formula, source, cell volume V [Å³]
"CoMnSb (C1, F-43m, 12 atoms per cell)", measured, 204.3
"LaFeO3 (orthorhombic perovskite, Pnma, Z = 4, 300 K, Pnma setting, powder XRD)", measured, 242.8
"SiO2 (P3121, 9 atoms per cell, diffraction)", measured, 113.1
"Nb3Ge (A15, Pm-3n, 8 atoms per cell, nominal composition, annealed at 1350 C, sample contains Nb5Ge3, X-ray diffraction)", measured, 138.9
"TbGe2Ru2 (I4/mmm, 10 atoms per cell, diffraction)", measured, 176
"SrFe2As2 (tetragonal ThCr2Si2 type, I4/mmm, 10 atoms per cell, powder X-ray diffraction)", measured, 190.7
"InBi (B10, P4/nmm, 4 atoms per cell)", measured, 120
"Cu8GeS6 (Pmn21, 30 atoms per cell, diffraction)", measured, 484.3